Calculated properties

[r²SCAN] Pb3(AsO4)2 [P21/c]: Fröhlich α (holes) = 6.36, average LO phonon energy = 37 meV
[HSE06] monoclinic ZrO2 [P21/c, #14], F substitutional on O next to a Sr substitutional on Zr (remark: the host may rearrange around F_O–Sr_Zr(+1)): net magnetic moment of the defect with charge +1 = 0 μB
[r²SCAN+rVV10] glassy Te0.4S0.37Ge0.18As0.05 (remark: a learned potential made the glass; the alloy has partly unmixed): density = 4.24 g cm⁻³
[r²SCAN] YCuO3 [Pbcm, #57], at T = 600 K: cutoff frequency for 50% of the phonon heat transport = 72 cm^-1, cutoff frequency for 90% of the phonon heat transport = 219 cm^-1
[G₀W₀@r²SCAN] Cs2Hg3S4 [Ibam, #72], at the r2SCAN+rVV10 geometry: computed Eg = 3.3 eV; vs experimental value: optical gap 2.8 eV (roughly, at an unstated temperature)
[r²SCAN with HSE06 band edges] anhydrite II (CaSO4), interstitial H: full width at half maximum of the emission band at room temperature for electron capture at charge 0 = 1.07 eV
[r²SCAN] Sc3InSn2 [C2/c]: electric field gradient (EFG) Vzz at indium nuclei = 12.4 ×10²¹ V/m², asymmetry parameter of the electric field gradient at In = 0.13, In NQCC (absolute value) = 231 MHz, highest NQR transition frequency for In = 38.4 MHz, electric field gradient (EFG) Vzz at tin nuclei = 16.2 ×10²¹ V/m², asymmetry parameter of the electric field gradient at Sn = 0.37
[r²SCAN] YPdIn4 [Cmcm, #63]: 450 nm reflectance = 63 %, 550 nm reflectance = 66 %, 633 nm reflectance = 65 %, 650 nm reflectance = 64 %
[r²SCAN] LaPt6Ga4 [P-6m2, #187]: ΔEf = -0.9 eV/atom
[r²SCAN] YGaTeO6 [P-31c, #163]: convex hull distance ΔE_hull = 0.0 meV atom⁻¹, atomization energy per atom = 5.17 eV/atom, density = 5.76 g cm⁻³, formation energy with SOC = -2.238 eV/atom
[HSE06] NaBe4As3 [R-3m] (remark: doubtful: it includes the strain energy of another functional's geometry): ΔEf = -0.3 eV/atom
[r²SCAN] YNb3Fe8 [P3m1]: electric field gradient (EFG) Vzz at yttrium nuclei = 0.31 ×10²¹ V/m², asymmetry parameter of the electric field gradient at Y = 0.00
[r²SCAN] HfZrCuZn [P4mm, #99]: electric field gradient (EFG) Vzz at hafnium nuclei = 4.55 ×10²¹ V/m², asymmetry parameter of the electric field gradient at Hf = 0.14, Hf NQCC (absolute value) = 371 MHz, highest NQR transition frequency for Hf = 79.3 MHz, electric field gradient (EFG) Vzz at zirconium nuclei = -1.51 ×10²¹ V/m², asymmetry parameter of the electric field gradient at Zr = 0.39
[GGA-PBEsol] Mg2Pb3SSe4 [R3m]: effective mass of electrons = 0.69 m_0
[r²SCAN] Ba7AgAu4 [Cm, #8]: shortest Ba–Au bond length = 3.24 angstrom, shortest Ba–Ag bond length = 3.34 angstrom
[GGA-PBEsol] MgCd2AsClI2 [Pm, #6]: average volume per atom = 34 Å³ per atom
[r²SCAN+rVV10] P6422 TaSi2(0001) on P6/mmm LaCu2(0001), fit 3: work of separation = 3.45 J m-2, shortest interatomic distance across the interface = 2.22 angstrom, contact potential difference Φ(TaSi2) − Φ(LaCu2) = 0.0381 eV
[MACE-MPA-0 (machine-learned potential)] MoNi3 [P4/mmm]: ΔEf = 0.0 eV/atom
[r²SCAN] MoFe2Ge3 [Pmc21, #26]: net magnetization = 0.58 T, spin polarisation at the Fermi level = -8 %
[r²SCAN+rVV10] trigonal SiO2 (10-10)/Pd (111) interface (remark: this method missed its lab check): out-of-plane electronic dielectric constant of the film = 2.43
[GGA-PBEsol] CaZn2Bi2 [P-3m1], (10-11) surface, 3.5 Å film: surface EA = 3.7 eV
[r²SCAN] zinc-blende CdTe [F-43m], interstitial H: metastable transition level ε(0/-1) measured from the VBM = 0.56 eV
[r²SCAN+rVV10 with HSE06 band edges] Al5C3N (0001)/AlGa3N4 (010) [wurtzite (11-20)] interface: valence-band edge of Al5C3N above that of AlGa3N4 = 1.06 eV, conduction-band edge of Al5C3N above that of AlGa3N4 = -0.37 eV
[HSE06 + SOC] AgGaSnTe4 [I-4, #82]: thermoelectric power of the undoped crystal at 600 K = 17 uV/K, thermoelectric power of the undoped crystal at 900 K = -7 uV/K
[r²SCAN] NbRuAs [P-62m, #189]: real part of the dielectric constant at a wavelength of 633 nm = 6.7, imaginary relative permittivity (2nk) at 633 nm = 31
[r²SCAN] K2MgV2O7 [P42/mnm, #136]: lattice vibrational free energy at 50 K = 68 meV atom⁻¹, lattice vibrational free energy at 100 K = 65 meV atom⁻¹, lattice vibrational free energy at 200 K = 52 meV atom⁻¹, lattice vibrational free energy at 298 K = 32 meV atom⁻¹, lattice vibrational free energy at 600 K = -67 meV atom⁻¹, lattice vibrational free energy at 1000 K = -252 meV atom⁻¹
[r²SCAN+rVV10] K4Ce3TiS8 [R-3m, #166]: ΔEf = -2.0 eV/atom
[r²SCAN] Pd6P [P21/c, #14]: 44 component of the elastic stiffness tensor in Voigt notation = 11.7 GPa, 55 component of the elastic stiffness tensor in Voigt notation = 44.1 GPa, 66 component of the elastic stiffness tensor in Voigt notation = 40.7 GPa, 15 component of the elastic stiffness tensor in Voigt notation = -1.2 GPa, 25 component of the elastic stiffness tensor in Voigt notation = 3.8 GPa, 35 component of the elastic stiffness tensor in Voigt notation = -2.4 GPa
[r²SCAN+rVV10] ZrPTe [P4/nmm, #129]: partial DOS of Zr 4d states at EF per eV and Zr atom = 0.44, partial DOS of P 3p states at EF per eV and P atom = 0.10, partial DOS of Te 5s states at EF per eV and Te atom = 0.004, partial DOS of Te 5p states at EF per eV and Te atom = 0.082
[r²SCAN] Zr5CrSb2 [I4/mcm] (remark: With all its spins parallel, the crystal lies 79 meV per spin above this order in r2SCAN, which is far less than in the model. So its spins don't follow the model, and none of these values can be relied on): spin-wave velocity along the slowest direction = 27 km s⁻¹
[r²SCAN] K5NaF6 [C2/m]: K 3p electron count per atom (filled states) = 6.0, potassium 3p band centre (filled states only, valence band top at zero) = -9.64 eV, F 2p electron count per atom (filled states) = 5.8, fluorine 2p band centre (filled states only, valence band top at zero) = -0.32 eV
[r²SCAN] Y2IrAgGa4 [Amm2, #38]: volume-normalized absorption cross section of a small nanosphere in water (400–700 nm) = 15 μm²/μm³, volume-normalized absorption cross section of a small nanosphere in water (700–1350 nm) = 5.6 μm²/μm³